Computed values

PET-MAD-S 1.6 (machine-learned potential) gives ZrTiSi2 (zirconium titanium silicide) (Pmn2_1) a min. optical phonon freq. at Γ (imag. as negative) of 154.1 1/cm. DFT (PBEsol) predicts that Sc3AgN (Pm-3m) has a min. optical phonon freq. at Γ (imag. as negative) of 118.6 1/cm. DFT (PBEsol) gives rhombohedral Al4C3 (R-3m) (+1% biaxial strain in the (0001) plane, other dimensions held) a min. optical phonon freq. at Γ (imag. as negative) of 168.5 1/cm, a mean electronic dielectric constant ε∞ of 8.203 and an orientationally averaged refractive index in the long-wavelength limit of 2.864. In the lab, unstrained Al4C3 (R-3m) shows a refractive index of 2.7 (at 589 nm, single value). DFT (PBEsol) predicts that cubic perovskite caesium cadmium fluoride ((001) in-plane biaxial strain of +2%) has a min. optical phonon freq. at Γ (imag. as negative) of 70.45 1/cm. DFT (PBEsol) gives La3YN (lanthanum yttrium nitride) (Pm-3m) a min. optical phonon freq. at Γ (imag. as negative) of 77.98 1/cm, a total EPC strength λ of 0.718 and a 300 K electron mean free path of 2.972 nm. DFT (PBEsol) gives fluorite-type AuGa2 (ε_[001] = -1.2%, uniaxial) a min. optical phonon freq. at Γ (imag. as negative) of 140.8 1/cm, a phonon contribution to the basal-plane electrical resistivity at 300 K of 9.395 μΩ-cm, a ρph(300 K) along c of 9.845 μΩ-cm, a total EPC strength λ of 0.515 and a 300 K electron mean free path of 11.50 nm. When unstrained AuGa2 (Fm-3m) is measured, the resistivity is 13 μΩ cm (295 K, quoted from Jan et al.) and the resistivity is 12.9 μΩ cm (293 K, quoted from Jan and Pearson). When unstrained AuGa2 (fluorite, Fm-3m) is measured, the electron–phonon coupling constant is 0.442 (single crystal, by McMillan's formula, from measured Tc, assuming mu* = 0.1). PET-MAD-S 1.6 (machine-learned potential) gives CN2Ti3 (P-3m1) a min. optical phonon freq. at Γ (imag. as negative) of 174.0 1/cm. MACE-MPA-0+D3(BJ) (machine-learned potential) gives CsZnCl3 (Pm-3m) a min. optical phonon freq. at Γ (imag. as negative) of 38.41 1/cm. DFT (r2SCAN) gives LiFeP (lithium iron phosphide) (P4/nmm) (ε_[001] = -3%, uniaxial) a min. optical phonon freq. at Γ (imag. as negative) of 251.1 1/cm. DFT (r2SCAN) predicts that the Zr-Ag compound Zr2Ag (I4/mmm) ((001) in-plane biaxial strain of +1.5%) has a min. optical phonon freq. at Γ (imag. as negative) of 115.4 1/cm, a phonon contribution to the basal-plane electrical resistivity at 300 K of 27.17 μΩ-cm, a ρph(300 K) along c of 24.80 μΩ-cm, a total EPC strength λ of 0.306 and a 300 K electron mean free path of 8.222 nm. DFT (PBEsol) predicts that Ca2AsCl (R-3m) has a min. optical phonon freq. at Γ (imag. as negative) of 83.93 1/cm, a mean electronic dielectric constant ε∞ of 6.145 and an orientationally averaged refractive index in the long-wavelength limit of 2.479. PET-OMat-S (machine-learned potential) predicts that TaNbN2 (tantalum niobium nitride) (P-6m2) has a min. optical phonon freq. at Γ (imag. as negative) of 169.4 1/cm. PET-OMAD-S (machine-learned potential) predicts that KSnP (potassium tin phosphide) (P6_3/mmc) has a min. optical phonon freq. at Γ (imag. as negative) of -47.42 1/cm. PET-OMAD-S (machine-learned potential) predicts that rubidium hyperoxide (I4/mmm) has a min. optical phonon freq. at Γ (imag. as negative) of 144.3 1/cm. DFT (PBEsol) predicts that hexagonal lanthanum sesquioxide (P-3m1) has a min. optical phonon freq. at Γ (imag. as negative) of 103.9 1/cm, a directionally averaged lattice thermal conductivity κL at 300 K of 4.071 W/(m K), a phonon thermal conductivity κph in the plane normal to c at 300 K of 4.123 W/(m K), a κL along the c axis at 300 K of 3.967 W/(m K) and a direction-averaged lattice contribution to the thermal conductivity at 300 K with every element isotopically pure of 4.072 W/(m K). DFT (PBEsol) gives beta-AgLi (Pm-3m) ((110) in-plane biaxial strain of -1%) a min. optical phonon freq. at Γ (imag. as negative) of 335.8 1/cm, a total EPC strength λ of 0.390 and a 300 K electron mean free path of 14.83 nm. DFT (r2SCAN) gives aluminum orthoniobate (Pbcn) (+2.4% biaxial strain parallel to (001), zero out-of-plane strain) a min. optical phonon freq. at Γ (imag. as negative) of -69.60 1/cm, a mean electronic dielectric constant ε∞ of 5.074 and an orientationally averaged refractive index in the long-wavelength limit of 2.253. SevenNet-l3i5 (machine-learned potential) gives GeNb2O8Ta (Pmm2) (remark: doubtful: it relaxed to a cell whose proportions differ from the given one's by over 8%) a min. optical phonon freq. at Γ (imag. as negative) of -153.1 1/cm. DFT (PBEsol) gives TaWAl6 (Cmmm) a min. optical phonon freq. at Γ (imag. as negative) of 69.59 1/cm, a total EPC strength λ of 0.668 and a 300 K electron mean free path of 4.623 nm. DFT (r2SCAN) predicts that Ta2RuAl (I4/mmm) has a min. optical phonon freq. at Γ (imag. as negative) of 69.25 1/cm. DFT (PBEsol) predicts that monoclinic NaOH (P21/m) (-2% biaxial strain in the (001) plane) has a min. optical phonon freq. at Γ (imag. as negative) of -366.9 1/cm, a mean electronic dielectric constant ε∞ of 2.437 and an orientationally averaged refractive index in the long-wavelength limit of 1.561. In experiments on unstrained NaOH (orthorhombic, Cmcm), the refractive index is 1.457 (at 589 nm, least principal value). DFT (PBEsol) gives GaAl2N3 (gallium aluminum nitride) (I4/mmm) (ε_[100] = +3%, uniaxial) a min. optical phonon freq. at Γ (imag. as negative) of 190.7 1/cm, a directionally averaged lattice thermal conductivity κL at 300 K of 20.31 W/(m K), a phonon thermal conductivity κph in the plane normal to c at 300 K of 22.83 W/(m K) and a direction-averaged lattice contribution to the thermal conductivity at 300 K with every element isotopically pure of 20.40 W/(m K). DFT (PBEsol) gives TiSiC2 (P-4m2) (on the lattice of GeSiC2) a min. optical phonon freq. at Γ (imag. as negative) of 255.5 1/cm. DFT (r2SCAN) predicts that TiRuPtSi2 (titanium ruthenium platinum silicide) (I-4m2) has a min. optical phonon freq. at Γ (imag. as negative) of 73.49 1/cm. optB86b-vdW gives alpha-zirconium (P6_3/mmc) (under 2 GPa) a min. optical phonon freq. at Γ (imag. as negative) of 68.95 1/cm. optB88-vdW predicts that titanium monosulphide (P-6m2) has a min. optical phonon freq. at Γ (imag. as negative) of 315.1 1/cm. PET-OMAD-S (machine-learned potential) gives C2PSc2 (I4/mmm) a min. optical phonon freq. at Γ (imag. as negative) of -296.4 1/cm. DFT (PBEsol) gives HfWAlC (P-6m2) a min. optical phonon freq. at Γ (imag. as negative) of 58.20 1/cm, a phonon contribution to the basal-plane electrical resistivity at 300 K of 51.46 μΩ-cm, a ρph(300 K) along c of 98.19 μΩ-cm, a total EPC strength λ of 0.803 and a 300 K electron mean free path of 2.541 nm. MACE-MPA-0 (machine-learned potential) gives Heusler CuRh2Sn ((001) in-plane biaxial strain of +3.6%) a min. optical phonon freq. at Γ (imag. as negative) of 140.6 1/cm. DFT (r2SCAN) gives the W-Mo compound W2Mo (I4/mmm) a min. optical phonon freq. at Γ (imag. as negative) of 149.4 1/cm, a phonon contribution to the basal-plane electrical resistivity at 300 K of 5.509 μΩ-cm, a ρph(300 K) along c of 5.550 μΩ-cm, a total EPC strength λ of 0.304 and a 300 K electron mean free path of 16.15 nm. MACE-MPA-0 (machine-learned potential) gives O6PbSnSrZr (P4/mmm) a min. optical phonon freq. at Γ (imag. as negative) of -96.92 1/cm. PET-MAD-S 1.6 (machine-learned potential) predicts that B1 lead monoselenide ((001) in-plane biaxial strain of -2.4%) has a min. optical phonon freq. at Γ (imag. as negative) of 45.80 1/cm.